Calculated properties

- ScBeC (space group P-6m2): PBEsol ΔEf -0.53 eV atom⁻¹
- BaAg2Cl4 (space group I422): r2SCAN ΔEf -1.58 eV atom⁻¹
- Na3AuP2 (space group P-1, no. 2): PBE ΔEf -0.37 eV atom⁻¹
- Co3Ni4Sn (space group Fmmm, no. 69): r2SCAN ΔEf 0.06 eV atom⁻¹
- CsCl-type RhIn (space group Pm-3m): r2SCAN ΔEf -0.51 eV atom⁻¹
- Tm4IrHg3 (space group P4/mmm, no. 123): r2SCAN ΔEf -0.71 eV atom⁻¹
- MgIr2Al (space group Fm-3m): r2SCAN ΔEf -0.76 eV atom⁻¹
- Pr2Tc2O7 (space group Fd-3m, no. 227): r2SCAN ΔEf -2.62 eV atom⁻¹
- MoO3 (space group P31m): r2SCAN ΔEf -2.06 eV atom⁻¹; vs experiment: MoO3 (Pnma): formation enthalpy = -180 kcal/mol
- BiScCl6 (space group P-6): r2SCAN+rVV10 ΔEf -1.78 eV atom⁻¹
- ordered Hf0.5Ti1.5As (space group Pmn21, no. 31): r2SCAN ΔEf -0.96 eV atom⁻¹
- TiNb2N3 (space group P-6m2): MACE-MPA-0 (machine-learned potential) ΔEf -1.21 eV atom⁻¹
- Ta2S5 (space group Pmm2): MACE-MPA-0 (machine-learned potential) ΔEf -0.60 eV atom⁻¹
- YOBr (space group R-3m): r2SCAN+D4 ΔEf -3.25 eV atom⁻¹
- Bi2O2Te (space group I4/mmm, no. 139): MACE-MPA-0 (machine-learned potential) ΔEf -1.04 eV atom⁻¹
- InGaS3 (space group R3c, no. 161): r2SCAN+D3(BJ) ΔEf -0.77 eV atom⁻¹
- NiAlF6 (space group P21/c): r2SCAN+U ΔEf -2.85 eV atom⁻¹
- AlB2N2P (space group P3m1, no. 156): r2SCAN ΔEf -0.73 eV atom⁻¹
- ScIr3 (space group P63/mmc, no. 194): PBE ΔEf -0.54 eV atom⁻¹
- K2BaOTe (space group Cmcm, no. 63): r2SCAN ΔEf -1.77 eV atom⁻¹
- Sn2OF2 (space group P21/m): r2SCAN+rVV10 ΔEf -2.03 eV atom⁻¹
- Ag4MgSnTe4 (space group Cm, no. 8): HSEsol ΔEf -0.29 eV atom⁻¹
- UAs (space group Pm-3m): r2SCAN ΔEf -0.94 eV atom⁻¹; vs experiment: UAs (Fm-3m): formation enthalpy = -234.3 kJ/mol (298.15 K, National Bureau of Standards selected thermochemical value)
- InSn2Br5 (space group I4/mcm, no. 140): HSEsol ΔEf -0.78 eV atom⁻¹
- Cs2AlIO6 (space group Fm-3m, no. 225): r2SCAN+rVV10 ΔEf -1.20 eV atom⁻¹
- TiPtSi (space group F-43m): LAK ΔEf -1.01 eV atom⁻¹
- LiEuN (space group P42/mmc): r2SCAN ΔEf -0.77 eV atom⁻¹
- Rb2ZrS2F2 (space group C2/m, no. 12): r2SCAN+rVV10 ΔEf -2.63 eV atom⁻¹
- Li3NbO4 (space group Pmn21): HSE06 ΔEf -2.50 eV atom⁻¹
- ThCo2Ni3 (space group P6/mmm, no. 191): r2SCAN ΔEf -0.24 eV atom⁻¹
- SnN3 (space group R-3m, no. 166): RPBE ΔEf 1.13 eV atom⁻¹
- AlGaP2 (space group P-4m2): PET-OMat-S (machine-learned potential) ΔEf -0.52 eV atom⁻¹